Benchmark for α-MoB

### Entropy at 300 K
| source | value | notes |
|---|---|---|
| PET-OMAD-S (machine-learned potential) | 35.42 J/(K mol MoB) | calculated |
| PBEsol | 33.92 J/(K mol MoB) | calculated |
| expt. | 25.3 J/(mol K) | standard entropy, tetragonal, 298 K |

### Volume
| source | value | notes |
|---|---|---|
| r2SCAN | 10.29 Å³/atom | calculated |
| HSE12 | 10.09 Å³/atom | calculated |
| r2SCAN+rVV10 | 10.24 Å³/atom | calculated |
| r2SCAN+D3(BJ) | 10.17 Å³/atom | calculated |
| PBEsol | 10.16 Å³/atom | calculated |
| optPBE-vdW | 10.51 Å³/atom | calculated |
| SevenNet-l3i5 (machine-learned potential) | 10.47 Å³/atom | calculated |
| r2SCAN+rVV10+SOC | 10.24 Å³/atom | calculated |
| HSE06 | 10.14 Å³/atom | calculated |
| rev-vdW-DF2 | 10.32 Å³/atom | calculated |
| revTPSS | 10.25 Å³/atom | calculated |
| LDA | 9.993 Å³/atom | calculated |
| r2SCAN+SOC | 10.29 Å³/atom | calculated |
| PBE | 10.36 Å³/atom | calculated |
| expt. | 10.23 Å³/atom | diffraction |